Computed values

Task: estimate the r2SCAN result for the (100) surface of molybdenum ruthenium germanide (MoRuGe4) in No. 11 (6.3 Å slab).
Answer: surface formation energy 1.38 J/m^2

Q: What does r2SCAN+U give for rubidium nickel fluoride (Rb2NiF6) in No. 225?
A: The formation energy per atom is -2.42 eV/atom.

Q: What does r2SCAN+U shifted to the HSE06 gap give for lanthanum praseodymium chromium oxide (LaPrCr2O8) in No. 119 (remark: 4f levels left out)?
A: The calculated absorption onset relative to the band gap is 0.14 eV, the optical absorption edge at 10 μm⁻¹ (direct transitions only) is 4.22 eV, the optical absorption coefficient for vertical transitions at a wavelength of 589 nm is 0.00 per μm and the theoretical maximum power conversion efficiency of a 0.5 μm thick solar cell from direct absorption is 7.6 %.

Q: What does r2SCAN give for intermetallic CaSc4Rh5 in No. 123?
A: The V_zz(Ca) is -1.44 ×10²¹ V/m², the asymmetry parameter η of the Ca EFG tensor is 0.00, the modulus of the calcium nuclear quadrupole coupling e²Qq/h is 1.42 MHz and the highest zero-field quadrupole resonance frequency of the Ca nuclei is 0.305 MHz.

Task: estimate the r2SCAN result for Ca2Ga2O5 in Ima2.
Answer: direction-averaged coefficient of linear thermal expansion (CLTE) at 300 K 10.5 ×10⁻⁶ K⁻¹, coefficient of thermal expansion at 300 K in the full quasiharmonic approximation 11.2 ×10⁻⁶ K⁻¹, thermodynamic Gruneisen parameter (300 K) 1.63, thermal pressure slope α_V·K_T at 300 K 4.4 MPa/K, zero-point volume expansion 0.84 % of volume and V(300 K) 12.24 Å³ per atom

Task: estimate the r2SCAN result for PbSeO4 in No. 14.
Answer: wavenumber ν̃ of the most intense IR line 799 cm⁻¹, integrated IR intensity (strongest peak) 557 km/mol, IR intensity summed over all modes 3465 km/mol and frequency of the highest polar LO mode 921 cm⁻¹

Q: What does r2SCAN give for Ti2NiP in P21/m?
A: The Re ε_r at 633 nm wavelength is 5.4 and the imaginary permittivity ε″ at 633 nm is 18.

Q: What does r2SCAN+rVV10 give for Nb3Br7Cl in No. 156?
A: The ΔE to next VB (same spin) is 0.70 eV.

Q: What does r2SCAN give for lutetium indium oxide (Lu5In3O) in No. 140?
A: The 11 component of the elastic stiffness tensor in Voigt notation is 138 GPa, the 12 component of the elastic stiffness tensor in Voigt notation is 31.5 GPa, the 13 component of the elastic stiffness tensor in Voigt notation is 47.6 GPa, the 33 component of the elastic stiffness tensor in Voigt notation is 111 GPa, the 44 component of the elastic stiffness tensor in Voigt notation is 62.7 GPa and the 66 component of the elastic stiffness tensor in Voigt notation is 52.2 GPa.

Q: What does r2SCAN with HSE06 band edges give for TiRe on 4H-SiC(0001) (remark: this method failed its lab check)?
A: The n-type SBH is 1.49 eV and the p-type SBH is 1.64 eV.

Task: estimate the HSE06 result for chromium vanadium molybdenum oxide (Cr2VMoO6) in No. 146.
Answer: calculated band-gap energy 2.29 eV

Q: What does HSE06 give for PuSbO5 in No. 15?
A: The calculated E_g^dir is 3.22 eV.

Task: estimate the r2SCAN result for the (001) surface of yttrium telluride (Y2Te3) in No. 70 (6.4 Å slab).
Answer: calculated min. direct gap 1.456 eV

Task: estimate the r2SCAN result for bixbyite In2O3 (biaxial ε_∥ = +1.2%, (001) plane).
Answer: total (electronic + ionic) dielectric constant 10.8

Task: estimate the r2SCAN+rVV10 result for Os2OF8 in No. 12.
Answer: energy above the convex hull 49 meV per atom, cohesive energy E_c 4.28 eV/atom, calculated density 5.70 g cm⁻³ and SOC-corrected formation energy -1.822 eV/atom

Task: estimate the r2SCAN+rVV10 result for MoSi2(101)/Cu3VS4(110) (remark: this method failed a lab check: work of separation).
Answer: work of separation 1.27 J/m^2

Task: estimate the r2SCAN result for lanthanum hafnium oxide (La2HfO5) in No. 62.
Answer: rigidity modulus 63.1 GPa, elastic modulus (E) 166 GPa, Poisson's ratio 0.31, calculated density 7.16 g cm⁻³, bulk modulus −V(∂P/∂V) 144 GPa and A_U 0.14

Q: What does r2SCAN+rVV10 give for SrHgGeSe4 in No. 40?
A: The atomic volume is 27.8 Å³ per atom.
As measured, SrHgGeSe4 (Ama2) has a volume of 27.61 Å³/atom (293 K, diffraction).

Q: What does r2SCAN give for intermetallic La4IrPd in No. 15?
A: The average La Bader charge is 1.03 e, the average Ir Bader charge is -2.25 e and the average Pd Bader charge is -1.88 e.

Q: What does r2SCAN give for barium calcium palladium oxide (BaCa2PdO5) in No. 71?
A: The Pugh's ratio B/G is 1.73, the longitudinal sound velocity is 6.43 km s⁻¹, the transverse sound velocity is 3.68 km s⁻¹, the mean sound velocity v_m is 4.09 km s⁻¹, the θ_Debye is 506 K and the lower limit of lattice thermal conductivity is 1.3 W/m-K.

Q: What does r2SCAN give for Ge2O3 in No. 148?
A: The CBM effective mass is 1.19 m₀.

Task: estimate the r2SCAN result for strontium gold telluride (SrAu4Te) in No. 216.
Answer: 11 component of the elastic stiffness tensor in Voigt notation 118 GPa, 12 component of the elastic stiffness tensor in Voigt notation 79.8 GPa and 44 component of the elastic stiffness tensor in Voigt notation 25.4 GPa

Q: What does r2SCANh give for LaTaON2 in No. 69?
A: The calculated band-gap energy is 1.63 eV.
Measurements on LaTaON2 (perovskite) find an optical gap of 2.0 eV (powder, from absorption onset wavelength, diffuse reflectance).

Task: estimate the r2SCAN result for intermetallic Ho5Pd2In4 in No. 55.
Answer: formation energy per atom -0.81 eV/atom

Q: What does r2SCAN with HSE06 band edges give for a Li substitutional on Mg in magnesium cadmium oxide (MgCd7O8) in No. 156?
A: The (0/1+) donor level below the conduction band is 1.26 eV, the (1-/0) acceptor level above the valence band is 0.38 eV and the (1-/0) acceptor level below the conduction band is 1.08 eV.

Q: What does r2SCAN give for VMnRhIr in Pmmm?
A: The relative change in magnetic moment per unit volumetric strain, (dM/M)/(dV/V) is 1.65 and the bulk modulus −V(∂P/∂V) is 207 GPa.

Q: What does HSEsol give for calcium silver zinc silicide (CaAgZnSi2) in No. 119?
A: The bulk modulus B is 85 GPa.

Q: What does HSE12s give for B2SbAs in No. 8 (uniaxial [100] strain of +2%)?
A: The calculated min. direct gap is 1.117 eV and the directional harmonic mean hole mass ⟨1/m_h*⟩⁻¹ is 0.276 m₀.

Task: estimate the r2SCAN+rVV10 result for barium gallium antimonide (BaGa2Sb2) in No. 62.
Answer: atomic volume 29.1 Å³ per atom
When it is measured, the volume is 29.04 Å³/atom (293 K, diffraction).

Q: What does mBEEF give for HfTiRu2 in Fm-3m (remark: doubtful)?
A: The mean Fermi velocity ⟨v_F⟩ is 5.534 10⁵ m/s.

Task: estimate the r2SCAN result for intermetallic YPtCu4 in No. 216.
Answer: 11 component of the elastic stiffness tensor in Voigt notation 212 GPa, 12 component of the elastic stiffness tensor in Voigt notation 111 GPa and 44 component of the elastic stiffness tensor in Voigt notation 49.0 GPa

Q: What does BEEF-vdW give for intermetallic TaWRu4Rh2 in No. 123?
A: The formation energy per atom is -0.22 eV/atom.